DFT results

Calculations on AlBNAs (#160) (biaxially strained by +1.6% in the (10-10) plane) with PBEsol+D3 yield an average volume per atom of 12.6 Å³/atom.

With r2SCAN, we obtain for Li5OCl3 (Cmcm) (no spin) an average volume per atom of 14.4 Å³/atom.

With r²SCAN+rVV10, we obtain for B1 PbTe an average volume per atom of 34.2 Å³/atom. Experiment gives it a volume of 33.36 Å³/atom (120 K, diffraction).

Calculations on Heusler TiMnCo2 (Fm-3m) with PBE yield an average volume per atom of 12.5 Å³/atom.

Calculations on HgZnTe2 (P3m1) with r2SCAN yield an average volume per atom of 31.8 Å³/atom.

Calculations on Cs2NaAu (R-3m) with PBE yield an average volume per atom of 62.2 Å³/atom.

With r2SCAN, we obtain for CoReP (#62) an average volume per atom of 11.7 Å³/atom.

Calculations on Cu4YO8Cl (#139) with r2SCAN yield an average volume per atom of 13.4 Å³/atom.

Calculations on CdZn3Li4As4 (#215) with PBE+D3(BJ)+U yield an average volume per atom of 17.3 Å³/atom.

Calculations on NaSbO2 (Cc) with r2SCAN yield an average volume per atom of 15.7 Å³/atom.

Calculations on Ga2InP3 (I-4m2) with PET-OMat-S (machine-learned potential) yield an average volume per atom of 22.6 Å³/atom.

Calculations on HgBaBO3 (#12) with HSE06+D3 yield an average volume per atom of 17.4 Å³/atom.

With r²SCAN+rVV10, we obtain for CuTiSb (#63) an average volume per atom of 16.7 Å³/atom.

Calculations on Sr3Li4Ge2As2 (#71) with r²SCAN+rVV10 yield an average volume per atom of 22.1 Å³/atom.

Calculations on ScHfN2 (#123) ((3,3) superlattice) with PBE yield an average volume per atom of 11.6 Å³/atom.

Calculations on ordered CuI0.5Br0.5 (#156) with r²SCAN+D4 yield an average volume per atom of 24.3 Å³/atom.

With r²SCAN+rVV10, we obtain for Na6H2TeS (#121) an average volume per atom of 19.1 Å³/atom.

Calculations on VBr2 (#227) with r²SCAN+U yield an average volume per atom of 26.5 Å³/atom.

With r2SCAN, we obtain for low-temperature tetragonal Ti2MgO4 an average volume per atom of 10.9 Å³/atom.

With PBE, we obtain for Ni2AsSe (#187) an average volume per atom of 15.0 Å³/atom.

Calculations on InPb2Sn2 (I4/mmm) with LDA yield an average volume per atom of 27.0 Å³/atom.

With PBE, we obtain for BeIn2S4 (Fd-3m) an average volume per atom of 20.2 Å³/atom.

With r2SCAN, we obtain for AlMg (#227) an average volume per atom of 18.8 Å³/atom.

With r2SCAN, we obtain for Zr4YSi3 (#40) (non-spin-polarized) an average volume per atom of 20.2 Å³/atom.